C1 Si8 Sn1 (No. 160) | SCAN+rVV10 (remark: doubtful: it includes the strain energy of another functional's geometry) | ΔH_f: 0.30 eV per atom
RhIn on H-terminated diamond(001) | r2SCAN meta-GGA | interfacial energy σ: 1.44 J m-2
Na2FeRuO6 (P21/c) | r2SCAN+U | DOS at the Fermi level: 0.27 per eV per atom
Ca1 Cu7 O12 (No. 204), neutral nitrogen interstitial (N_i), 40-atom cell | r2SCAN meta-GGA | largest displacement magnitude among host-lattice atoms: 1.153 angstrom
La2 Ni1 O6 Pt1 (No. 14), spins alternating (001) planes | BEEF-vdW (remark: doubtful: it includes the strain energy of another functional's geometry) | ΔE relative to the ferromagnetic (FM) start: 5.52 meV per Ni atom
I2 P1 Sb1 Sr4 (No. 10) | r2SCAN meta-GGA (remark: doubtful) | harmonic mean of the directional hole effective masses: 0.637 m₀
Bi2 O4 Sr1 (No. 12), fluorine substituting for oxygen (F_O), site 4i at 0.33 0 0.58, in the growth that favours it most | r2SCAN+rVV10 with HSE06 band edges | formation energy ΔE_f with the Fermi level at the center of the bandgap: 0.08 eV
rock-salt LiBr (No. 225) | r2SCAN+D4 | isotropic shear modulus: 19.5 GPa | isotropic Young's modulus: 47.7 GPa | Poisson coefficient ν in the isotropic approximation: 0.225 | elastic stiffness coefficient c11: 50.9 GPa | elastic stiffness coefficient c12: 17.9 GPa | elastic stiffness coefficient c13: 17.9 GPa [experiment: shear modulus = 15.06 GPa (rock salt, 295 K, Hill average of single-crystal elastic constants, ultrasonic pulse), Young's modulus = 37.67 GPa (NaCl structure, polycrystal, 298 K, Voigt-Reuss-Hill average of single-crystal constants, from single-crystal elastic constants), Poisson's ratio = 0.259 (rock salt, 300 K, Hill average of single-crystal elastic constants, ultrasonic pulse), C11 = 39.2 GPa (NaCl type, single crystal, 300 K, adiabatic), C12 = 18.8 GPa (rock salt, single crystal)]
Ba4PCl5 (Immm) | r2SCAN+rVV10 | ΔE_hull: 53 meV atom⁻¹ | E_coh: 4.47 eV per atom | ρ_calc: 3.57 g/cm³
Ni5Al6O14 (P-1) | HSE06 hybrid DFT | thermal-conductivity-weighted median phonon mean free path at room temperature from HSE06 BTE calculations: 86.3 nm | four-phonon scattering fraction for heat-carrying phonons at room temperature (BTE, HSE06): 4.0 %
C7H5BrN2S (No. 2) | r2SCAN+rVV10 | average volume per atom: 12.3 Å³/atom [experiment: volume = 12.48 Å³/atom (291 K, diffraction)]
Ga1 Mn3 Pd4 (No. 139) | r2SCAN meta-GGA | V_zz at the Pd nucleus: 5.04 ×10²¹ V/m² | quadrupole asymmetry parameter for palladium: 0.55 | abs(C_Q) for Pd: 80.5 MHz | highest Pd NQR frequency: 22.9 MHz | V_zz at the Ga nucleus: -1.16 ×10²¹ V/m² | quadrupole asymmetry parameter for gallium: 0.00
C2 Cu1 Na1 (No. 123), +1% biaxial strain in the (110) plane | r2SCAN+D4 (remark: without LO-TO splitting) | highest Γ-point phonon frequency: 1974 cm-1
Hf1 N6 Ta3 (No. 11) | r2SCAN meta-GGA | ρ_calc: 12.29 g/cm³ | E_coh: 7.27 eV per atom | N(E_F): 0.20 per eV per atom
Ge5 S2 Se2 Te1 (No. 160) | r2SCAN meta-GGA (remark: doubtful: it relaxed to a cell whose proportions differ from the given one's by over 8%) | ΔH_f: -0.13 eV per atom
Er5Au2Sb (I4/mcm) | r2SCAN meta-GGA | Er-5d N(E_F) per eV per Er atom: 0.88 | Au-5d N(E_F) per eV per Au atom: 0.072 | Sb-5s N(E_F) per eV per Sb atom: 0.015 | Sb-5p N(E_F) per eV per Sb atom: 0.15